DFT (r2SCAN) predicts that MgAgIn2 (space group I4/mmm) has an unscreened plasma energy of the conduction electrons of 7.51 eV, a smallest principal value of unscreened ħω_p of 6.65 eV, a lowest bulk plasmon energy of 10.50 eV, a −Re(ε)/Im(ε) at a wavelength of 633 nm of 1.7, a solar absorptivity of the opaque material of 15 % and a T_lum (film thickness 10 nm) of 16 %. BEEF-vdW predicts that HfCoGe (space group Pnma) has a cell volume per atom of 15.3 Å3/atom. r²SCAN and r²SCAN+rVV10 gives lecontite (NH4NaSO4·2H2O) (remark: signs depend on the cell's orientation) an ionic contribution to the clamped EO tensor element r41 of 0.65 pm/V, an ionic contribution to the clamped EO tensor element r52 of 0.21 pm/V and an ionic contribution to the clamped EO tensor element r63 of -0.16 pm/V. r²SCAN+U predicts that BiFeSbO6 (space group P312) has a net magnetization of 0.44 T and a degree of spin polarisation at the Fermi energy of -33 %. LAK gives AlBN2 (space group Pmn21) (at 8 GPa) a cell volume per atom of 7.9 Å3/atom. hybrid DFT (HSE06) gives RbGeCl3 (rubidium germanium trichloride) (space group Pna21) a calculated smallest direct gap of 3.27 eV and a calculated E_g^SOC of 3.22 eV. Experimentally, RbGeCl3 (P21/m) has an optical gap of 3.9 eV (powder, UV-visible absorption edge). hybrid DFT (HSE06) predicts that Li3Y3HfSe8 (space group R-3m) has a calculated smallest direct gap of 2.12 eV, a calculated E_g^SOC of 1.97 eV and a calculated spin-orbit-corrected direct band-gap energy of 1.97 eV. r²SCAN+rVV10 gives Ba6BiTe2I3 (space group C2/m) an avg. Bader vol. (Ba) of 31.2 Å³, an avg. Bader vol. (Bi) of 60.3 Å³, an avg. Bader vol. (Te) of 55.1 Å³ and an avg. Bader vol. (I) of 54.1 Å³.